Ti2Co [I4/mmm], +1.2% uniaxial strain along [110] by DFT (r2SCAN) → average volume per atom 14.5 Å^3/atom; vs expt.: unstrained Ti2Co (Fd-3m): volume 12.70 Å³/atom (diffraction)
C4H4Cl6Ga2N2 [P21/c] by r²SCAN+rVV10 → average volume per atom 17.9 Å^3/atom; vs expt.: volume 18.30 Å³/atom (123 K, diffraction)